Simulation summary

Y₂FeC₄ (Ibam); r²SCAN; 4d orbital population per Y atom (occupied states): 1.8; yttrium 4d band centre (filled states only, Fermi level at zero): -3.69 eV; 3d orbital population per Fe atom (occupied states): 6.8; iron 3d band centre (filled states only, Fermi level at zero): -2.10 eV; 2p orbital population per C atom (occupied states): 3.2; carbon 2p band centre (filled states only, Fermi level at zero): -4.74 eV
Re₂O₄Cl₅ (P1̄); r²SCAN+rVV10; energy above the convex hull: 4 meV per atom; atomisation energy per atom: 4.34 eV atom⁻¹; theoretical density: 4.38 g/cm3; SOC-corrected formation energy: -1.240 eV atom⁻¹
α-copper indium diselenide, +3.6% shear, axes [001] and [100]; GGA-PBEsol; strain energy Es: 3.076 meV per atom; shear stress: 1.147 GPa
lithium(100) (Im3̄m)/V₃Sb(100) (Pm3̄n) junction; r²SCAN+rVV10; work of separation W_sep: 1.75 J/m^2; shortest nearest-neighbor distance across the interface: 2.69 Å; work function of Li minus that of V₃Sb: -0.599 eV
MgZn₆Te₇ (R3m); r²SCAN; theoretical density: 5.306 g/cm3; mean distance to the closest neighbouring atom: 2.655 Å; unit cell dimension a: 4.354 Å; c lattice constant: 74.92 Å; ⟨d⟩ from the Te site to its 4 NNs: 2.670 Å
amorphous SnO₂-In₂O₃-GeO₂ (molar ratio 59.4:21.2:19.4); r²SCAN+rVV10 (remark: a learned potential made the glass); mass per unit volume: 6.46 g/cm3
KAu3SeS (P3m1); r²SCAN+rVV10; mean Bader effective charge QB of K: 0.86 e; mean Bader effective charge QB of Au: -0.01 e; mean Bader effective charge QB of Se: -0.33 e; mean Bader effective charge QB of S: -0.48 e
MgZr3N (Pm-3m); r²SCAN; energy released on reaction with solid magnesium: 0.00 eV per Mg atom; first-step magnesium uptake by weight of starting material: 0.0 %
Ag₄ZnIn (C2/m); r²SCAN; cell volume per atom: 17.6 Å³ per atom
CeHf₃O₈(11̄2) (P1̄); r²SCAN; γ_surf: 1.15 J/m^2
Ba₂Cu₂SbO₆ (C2/m); r²SCAN+U; distance between the nearest copper and oxygen atoms: 1.90 Å; distance between the nearest antimony and oxygen atoms: 1.99 Å; distance between the nearest barium and oxygen atoms: 2.71 Å
olivine cadmium orthogermanate; r²SCAN+rVV10; elastic shear modulus: 39 GPa; tensile modulus: 105 GPa
GaAl7As8 (Amm2); HSE; calculated maximum bandgap in the neighbourhood of the Fermi energy: 2.085 eV; calculated HOMO-LUMO gap: 2.085 eV
CmBr2 (P63/mmc); HSE; calculated electronic band gap: 1.45 eV
Mn₅Ga₂B₂ (Cmce); r²SCAN; g(EF): 0.32 per eV per atom
Mg₂TaN₃ (C2/c); r²SCAN; specific heat at constant volume at 298 K: 0.395 J/g·K
NbMoS4 (Amm2); rVV10; cell volume per atom: 19.3 Å³ per atom
β-iron disilicide; r²SCAN+D4; cell volume per atom: 12.1 Å³ per atom; vs measured: volume 12.54 Å³/atom (diffraction)
YMgGe (I4/mmm); r²SCAN; distance between the nearest magnesium and germanium atoms: 2.93 Å; distance between the nearest yttrium and germanium atoms: 2.98 Å
Zr8C5 (R-3m); r²SCAN; K0: 159 GPa
Ga₃BN₂P₂ (P4̄m2), using the Al₃BN₂P₂ cell parameters; HSE; lowest optical phonon frequency at Γ (imaginary shown as negative): 123.7 cm⁻¹
ZnY₂Pd₃ (P4/mmm), +2% isotropic strain within the (001) plane; GGA-PBEsol; calculated electronic band gap: 0.00 eV
silver manganese phosphate (AgMnPO₄) (P1̄); r²SCAN+U; net spin moment: 0.00 μB per atom
Sr₃CoIrO₆(101̄1) (R3̄c), outermost layer O, subsurface SrCo, from the bulk band edges; HSE; conduction band minimum below the vacuum level: 2.46 eV